Computed values

isotropic Eliashberg theory in r2SCAN gives La₄Pb₂Cl₃ (space group P-3m1, No. 164) a superconducting temperature by isotropic Eliashberg theory of 0.4 K.
r2SCAN and r2SCAN+rVV10 predicts that SrB2Se6 (space group Cmc21) has an electronic permittivity of 5.65, an ionic permittivity of 3.13, a refractive index of 2.38, a birefringence of 0.389, a reflectance below the gap of 0.166 and an electronic polarisability of 32.0 Å³ per formula unit.
r2SCAN meta-GGA gives Ti₄CAs₂ (space group Pbam, No. 55) a magnetisation of 0.094 T and a spin polarisation at Fermi level of 1 %.
r2SCAN meta-GGA predicts that SnTlK (space group C2/m, No. 12) has a states at Fermi level with spin-orbit coupling of 0.19 per eV per atom.
HSE06 + SOC predicts that GaAs/Al0.875Ga0.125P0.8125Sb0.1875 on GaAs(001) has an electron barrier from the first layer into the second of -0.138 eV, a hole barrier from the first layer into the second of 0.445 eV, a calculated first layer's gap of 1.304 eV and a calculated second layer's gap of 1.611 eV.
GW (G0W0 from r2SCAN) gives lanthanum fluorocarbonate (space group P-62m, No. 189) a calculated band gap of 8.3 eV.
r2SCAN+rVV10 gives osmium heptafluoride (space group P-1, No. 2) an energy above hull of 0.0 meV/atom, a cohesive energy of 3.59 eV/atom, a density of 5.25 g/cm³ and a formation energy with spin-orbit coupling of -1.739 eV/atom.
PBEsol+U gives RhMgBa₃O₆ (space group R-3c, No. 167) a static dielectric constant of 16.
r2SCAN+rVV10 predicts that C22H13F (space group P21) has a volume of 9 Å³/atom.
GW (G0W0 from HSE06) gives Cu₃AsS₄ (space group Pmn2₁, No. 31) a calculated widest gap near the Fermi level of 0.755 eV and a calculated gap between filled and empty levels of 0.725 eV. In the lab, it shows a band gap of 1.24 eV.
PBEsol+D3 gives SOBr₂ (space group P2₁/m, No. 11) (remark: doubtful) an electron effective mass of 2.57 m_e.
HSE06 + SOC predicts that holes in Ca₂NI (space group P6₃/mmc, No. 194) has a highest power factor over relaxation time (with a coefficient of at least 100 microvolt per K, 300 K) of 2.9 ×10¹⁰ W/(m K² s).